First-principles data

formula	space group	system	theory	volume [Å³/atom]	experiment
In5GaN2P2As2	P1	-	r²SCAN	22	-
Mo<sub>3</sub>HgTe<sub>2</sub>Se<sub>4</sub>	P-6m2, No. 187	-	r2SCAN+rVV10	23	-
Pt<sub>2</sub>HfS<sub>6</sub>	C2/m, No. 12	-	HSE06+D3(BJ)	19	-
hexagonal Gd2O3	P-3m1	-	PBEsol	14	Gd2O3 (Ia-3): volume = 15.80 Å³/atom (293 K, diffraction)
AlGa<sub>2</sub>ZnBa	I-4m2, No. 119	-	r2SCAN+SOC	22	-
barium orthogermanate	Pnma, No. 62	-	r²SCAN	20	-
(Ta<sub>0.238</sub>V<sub>0.762</sub>)<sub>2</sub>C	P-3m1, No. 164	substitutionally disordered alloy	r²SCAN	12	-
Rh<sub>2</sub>PdMnS<sub>8</sub>	P2/m, No. 10	-	r²SCAN	17	-
WMoCa<sub>2</sub>O<sub>8</sub>	I-4, No. 82	1/1 superlattice	PET-OMat-S (machine-learned potential)	14	-
Ba4Au2O	P21/m	-	r²SCAN	38	-
Cs2KMoF6	Fm-3m	-	PBEsol	19	-
SrTeSe<sub>2</sub>	P4mm, No. 99	-	BEEF-vdW	31	-